Table 5. Electron affinity of some elements
Element	EA (eV)
germanium	1.23
nitrogen	unbound